Computed values

rhombohedral Hg2SiF6 (R3m) by r²SCAN => mean atomic volume 19.1 Å³/atom
alpha-TiCl3 (R-3), 2D form, 1L by rev-vdW-DF2 => cleaving energy 0.23 J m⁻²
orthorhombic HfSnTe4 (Pmn2_1) by r2SCAN+rVV10 with independent particles and r2SCAN+rVV10's gap, where absorption reaches 1 per μm (remark: by direct transitions alone, 0.38 eV above the indirect gap) => threshold energy hν for an absorption coefficient of 1 per micron 0.91 eV
rhombohedral ordered Cs0.75Rb0.25Sn (R3m) by HSE06 => theoretical VBM–CBM gap 0.87 eV
monoclinic Ba2MgCl6 (P2_1/c) by r2SCAN+rVV10 => energy above the convex hull of competing phases 6 meV atom⁻¹
Na2LiCuF6 (Fm-3m) by r²SCAN => largest local moment 1.23 μ_B, volume magnetization μ0M 0.00 T, FM stabilisation energy against the most favourable competing order -7.1 meV per magnetic atom
monoclinic CsMnO(TeO3) (C2/m) by PBE+U => net spin moment 0.00 μB per atom
monoclinic Pb3IF5 (P2_1/m) by GGA-PBE => theoretical VBM–CBM gap 3.25 eV
chalcopyrite CdSiAs2, start: r²SCAN by GW (G0W0@r2SCAN) => theoretical VBM–CBM gap 1.58 eV [experiment: band gap = 1.52 eV]
hexagonal Ti2Ta5B4N5 (P-6m2) by r²SCAN => shear modulus G 199 GPa, Young modulus 496 GPa
Mo3Ir (Pm-3n) by PET-OMAD, harmonic (on a structure that the potential relaxed and DFT didn't) => MLIP-predicted lowest ω_opt(Γ) (< 0 if imaginary) 90 cm^-1, ML-potential frequency of the top Gamma-point phonon excluding the LO shift 263 cm^-1, lowest phonon frequency at cell-doubling wavevectors from a machine-learning potential (negative if imaginary) 65 cm^-1, MLIP minimum phonon frequency ω_min (negative if imaginary, otherwise 0) 0 cm^-1, maximum phonon frequency (machine-learning potential) 277 cm^-1, first moment of the normalised phonon DOS from a machine-learned potential 151 cm^-1
AlB2-type ZrB2 (P6/mmm), -0.8% uniaxial strain along [11-20] by GGA-PBE => theoretical VBM–CBM gap 0.00 eV
tetragonal GdRh2SiB (I4mm) by r²SCAN => largest local moment 7.05 μ_B, volume magnetization μ0M 0.00 T, abs((N_↑ − N_↓)/(N_↑ + N_↓)) at EF 0.0 %, FM stabilisation energy against the most favourable competing order -4 meV per magnetic atom
LaPa3O9 (P3m1) by r²SCAN => formation energy -3.89 eV per atom
A-site-ordered perovskite CaCu3Mn4O12 by r²SCAN => theoretical smallest direct gap 0.88 eV
orthorhombic BiSI (Pnma) by HSE06 => theoretical VBM–CBM gap 2.42 eV [experiment: band gap = 1.51 eV (powder, diffuse reflectance)]
trigonal CaZnGaSiP (P3m1) by r²SCAN => theoretical smallest direct gap 0.28 eV
tetragonal HfAl2Ge (I4/mmm) by GGA-PBE => D_calc 7.34 g/cm^3, energy above the convex hull of competing phases 23 meV atom⁻¹, atomisation energy per atom 4.61 eV per atom, N(EF) 0.42 per eV per atom
cubic VOs (Pm-3m) by r²SCAN => largest local moment 0.82 μ_B, volume magnetization μ0M 0.31 T, abs((N_↑ − N_↓)/(N_↑ + N_↓)) at EF 65 %, FM stabilisation energy against the most favourable competing order 40 meV per magnetic atom
KSnF3 (Pnma) by r2SCAN+rVV10 => mean atomic volume 17.9 Å³/atom [experiment: KSnF3 (P-1): volume = 19.00 Å³/atom (293 K, diffraction)]
NaCl-type SrTe by GGA-PBE => mean atomic volume 38.0 Å³/atom
monoclinic TeCl (C2/m) by r2SCAN, of the electrons alone, at long wavelengths => n 2.892, birefringence Δn 0.986
hexagonal AuVS2 (P6_3/mmc), without spin polarization by r²SCAN => theoretical VBM–CBM gap 0.08 eV
monoclinic LiMnO2 (C2/m) by r2SCAN+U => theoretical smallest direct gap 2.08 eV
hexagonal YZn5 (P6/mmm) by r²SCAN => D_calc 6.96 g/cm^3, N(EF) 0.30 per eV per atom
tetragonal AuUSe (I4/mmm) by GGA-PBE => net spin moment 1.01 μB per atom
KAg2P3 (C2/c) by r2SCAN+rVV10 => shear modulus G 21.5 GPa, Young modulus 57.3 GPa
trigonal ordered Mg0.5Zn0.5Se (P3m1) by GGA-PBEsol => bulk modulus B 55 GPa
monoclinic PbScBr4F (C2/m) by r2SCAN+rVV10 => formation energy -1.98 eV per atom
orthorhombic SiBr2 (Pnma), gap: HSE06, wavelength: 282, thickness: 500 by r²SCAN => theoretical Kane energy parameter of the lowest vertical band-to-band transition 1.47 eV
Fe2ZrAl (Fm-3m), double counting: fixed, kelvin: 600 by PBEsol+DMFT at 600 K with a fixed double counting, paramagnetic => DMFT bandgap Eg in the PM phase 0.0 eV, DMFT mass enhancement 1.6, Sommerfeld constant per formula unit calculated within DMFT 27.9 mJ/(mol K²), largest PM-state long-lived site magnetic moment along one axis calculated with DMFT 0.5 μ_B, maximum DMFT instantaneous local moment √⟨m_z²⟩ 1.77 μ_B
PbGe (F-43m) by GGA-PBE => formation energy 0.23 eV per atom